CeIrIn [P-62m]
functional: r²SCAN
computed E_gap: 0.0 eV

Mg3ZnO4 [P3m1], -1% uniaxial strain along [0001]
functional: GGA-PBEsol
computed E_gap: 2.1 eV

chalcopyrite AlCuS2, single point on the r2SCAN geometry
functional: CAM-B3LYP
computed E_gap: 6.1 eV
lab value: band gap = 3.49 eV (chalcopyrite, direct)

BaSrSiS4 [P21/m]
functional: HSE
computed E_gap: 4.0 eV

AlSiCN [P3m1], (11-20) biaxial strain, ε = +1.5%
functional: HSE
computed E_gap: 4.3 eV

AlZnAsSe [R3m], (11-20) facet, d_slab = 8.0 Å
functional: HSE
computed E_gap: 2.7 eV

Ru3Zr3Ge2Si [P-62m]
functional: HSE
computed E_gap: 0.0 eV

ZnMg2O3 [R3m]
functional: r2SCANh
computed E_gap: 3.5 eV

PuAc3Rb3O8 [R-3m]
functional: r²SCAN
computed E_gap: 1.2 eV

Al3Co2Fe3 [R3m]
functional: GGA-PBEsol
computed E_gap: 0.0 eV

CO2 [P42/mnm]
functional: SCAN+rVV10
computed E_gap: 7.1 eV

In2MgSeSTe2 [P1], P1 chemical order, 50% hetero-pairs
functional: HSE
computed E_gap: 1.0 eV

beryl (Al2Be3Si6O18)
functional: HSE
computed E_gap: 7.2 eV
lab value: band gap = 8.9 eV (single crystal, 300 K, estimate from VUV reflection and luminescence excitation spectra)

Zn4P6N12Se [I-43m]
functional: HSE
computed E_gap: 5.9 eV

zinc-blende BN, (111) biaxial strain, ε = -1%
functional: TPSS
computed E_gap: 4.6 eV
lab value: unstrained BN (zincblende, F-43m): band gap = 6.4 eV (300 K, indirect)

MgCd3S4 [I-42m]
functional: HSE
computed E_gap: 2.7 eV

W3ZrFr2O12 [C2]
functional: r2SCAN+U
computed E_gap: 3.5 eV

HgCdS2 [P-4m2], superlattice with a 4 + 4 repeat
functional: HISS
computed E_gap: 1.4 eV

Zn2P2S6 [C2/m]
functional: r2SCAN+rVV10
computed E_gap: 2.5 eV
lab value: optical gap = 3.4 eV

InSc3 [Pm-3m]
functional: HSE
computed E_gap: 0.0 eV

C11H9ClO4 [P21]
functional: HSE
computed E_gap: 2.9 eV

Ti4Fe6O15 [P-1]
functional: r2SCAN+U
computed E_gap: 0.8 eV

CuLi4At5 [R3m]
functional: HSE
computed E_gap: 2.5 eV

La2Ge [I4/mmm]
functional: r²SCAN
computed E_gap: 0.0 eV

MoO2Br2 [Cc]
functional: r2SCAN+D4
computed E_gap: 1.6 eV

NaCaI3 [R3c]
functional: G0W0 with spin-orbit coupling
computed E_gap: 6.0 eV

C6H4O2NCl [P-1]
functional: HSE
computed E_gap: 4.5 eV

Hg2K6O [Fm-3m]
functional: HSE
computed E_gap: 0.0 eV

PtPdNa2O4 [P2/m]
functional: HSE
computed E_gap: 2.8 eV

ZnCdS2 [Pna21]
functional: HSE
computed E_gap: 2.7 eV

AlPt2Mg3Y3 [P-62m]
functional: r²SCAN
computed E_gap: 0.0 eV

InAl2BSb4 [P-4m2]
functional: GGA-PBEsol
computed E_gap: 0.0 eV